Simulation summary

crystal & symmetry & functional & result & experiment \\
\hline
C$_{16}$H$_{26}$N$_{2}$S$_{2}$ & P-1, No. 2 & r2SCAN+rVV10 shifted to the HSE06 gap & refractive index at long wavelengths 1.74; electronic permittivity 3.01; refractive index at 589 nm 1.78; birefringence at long wavelengths 0.263; birefringence at 589 nm 0.316; Abbe number 23 & - \\
Na2LiPS4 & I-42m & r2SCAN shifted to the HSE06 gap & refractive index at long wavelengths 2.09; electronic permittivity 4.38; refractive index at 589 nm 2.16; birefringence at long wavelengths 0.045; birefringence at 589 nm 0.052; Abbe number 22 & - \\
O$_{7}$P$_{2}$W & P2$_{1}$, No. 4 & r2SCAN+U shifted to the HSE06 gap & refractive index at long wavelengths 1.75; electronic permittivity 3.08; refractive index at 589 nm 1.95; birefringence at long wavelengths 0.082; birefringence at 589 nm 0.291; onset of direct absorption at 1 per μm 2.00 eV & - \\
C$_{10}$H$_{6}$CdN$_{10}$O$_{6}$ & C2/c, No. 15 & r2SCAN+rVV10 shifted to the HSE06 gap & refractive index at long wavelengths 1.81; electronic permittivity 3.28; refractive index at 589 nm 1.88; birefringence at long wavelengths 0.370; birefringence at 589 nm 0.436; Abbe number 13 & - \\
Pb2ZrTiO6 & R3 & r2SCAN shifted to the HSE06 gap & refractive index at long wavelengths 2.37; electronic permittivity 5.60; refractive index at 589 nm 2.45; birefringence at long wavelengths 0.077; birefringence at 589 nm 0.091; Abbe number 22 & PbZr0.5Ti0.5O3 (alloy, P4mm): refractive index 2.54 (film, ellipsometry at 633 nm); PbZr0.5Ti0.5O3 (perovskite, P4mm): electronic permittivity 5.64 (film, spectroscopic ellipsometry) \\
double perovskite CaMnO$_{6}$Ti$_{2}$ & P4$_{2}$mc, No. 105 & r2SCAN+U shifted to the HSE06 gap & refractive index at long wavelengths 2.28; electronic permittivity 5.21; refractive index at 589 nm 2.39; birefringence at long wavelengths 0.002; birefringence at 589 nm 0.001; Abbe number 14 & - \\
K2MnF5 & C2/c & r2SCAN+U shifted to the HSE06 gap & refractive index at long wavelengths 1.44; electronic permittivity 2.08; refractive index at 589 nm 1.45; birefringence at long wavelengths 0.059; birefringence at 589 nm 0.062; Abbe number 62 & K2MnF5 (phase not stated): refractive index 1.443 (at 486 nm, middle principal value) \\
C$_{6}$H$_{9}$ClN$_{2}$ & P-1, No. 2 & r2SCAN+rVV10 shifted to the HSE06 gap & refractive index at long wavelengths 1.70; electronic permittivity 2.89; refractive index at 589 nm 1.73; birefringence at long wavelengths 0.215; birefringence at 589 nm 0.240; Abbe number 33 & - \\